K2NaO12Pu3 (space group R-3m, No. 166)
functional: HSE06
calculated Eg (direct): 2.53 eV

F12Sb2Zn (space group P-1, No. 2)
functional: HSE06
calculated Eg (direct): 6.60 eV
calculated band gap with SOC: 6.57 eV
calculated spin-orbit-corrected direct band-gap energy: 6.60 eV

AgAlSSe (space group I212121, No. 24)
functional: HSE06
calculated Eg (direct): 2.74 eV
calculated band gap with SOC: 2.64 eV

Li2Po (space group Fm-3m)
functional: HSE06
calculated Eg (direct): 2.69 eV
calculated band gap with SOC: 1.88 eV
calculated spin-orbit-corrected direct band-gap energy: 1.88 eV

AsMnO5Zn (space group Pnma, No. 62)
functional: HSE06
calculated Eg (direct): 2.78 eV

LiNa2O4V (space group Pmn21, No. 31)
functional: HSE06
calculated Eg (direct): 5.73 eV
calculated band gap with SOC: 5.66 eV

Ag2BiIO6 (space group R3)
functional: HSE06
calculated Eg (direct): 3.21 eV

tetragonal AuCl3Cs perovskite, lattice parameters and atomic positions from r2SCAN+rVV10
functional: G₀W₀@PBE
calculated Eg (direct): 1.15 eV

GeO2 (space group P6322, No. 182)
functional: HSE06
calculated Eg (direct): 5.46 eV
calculated band gap with SOC: 5.35 eV
experiment: GeO2 (rutile, P42/mnm): band gap 4.68 eV (10 K, optical absorption), band gap 4.68 eV

CrFO4Tl (space group C2/m, No. 12)
functional: r2SCAN
calculated Eg (direct): 2.35 eV
calculated band gap with SOC: 2.23 eV

BaCuO2 (space group Cmcm, No. 63)
functional: r2SCAN
calculated Eg (direct): 1.18 eV
calculated band gap with SOC: 1.18 eV

CsNa5Sb2 (space group Immm, No. 71)
functional: HSE06
calculated Eg (direct): 0.65 eV
calculated band gap with SOC: 0.50 eV
calculated spin-orbit-corrected direct band-gap energy: 0.50 eV

O7Si2SrTi (space group Cmcm, No. 63)
functional: HSE06
calculated Eg (direct): 5.84 eV

Hg3MgS4 (space group I-42m, No. 121)
functional: HSE06
calculated Eg (direct): 1.37 eV
calculated band gap with SOC: 1.36 eV

IKMoO6 (space group P21/c, No. 14)
functional: HSE06
calculated Eg (direct): 4.35 eV
calculated band gap with SOC: 4.33 eV
calculated spin-orbit-corrected direct band-gap energy: 4.33 eV

Gd6LaN10NaZr2 (space group P-6m2, No. 187)
functional: HSE06
calculated Eg (direct): 1.01 eV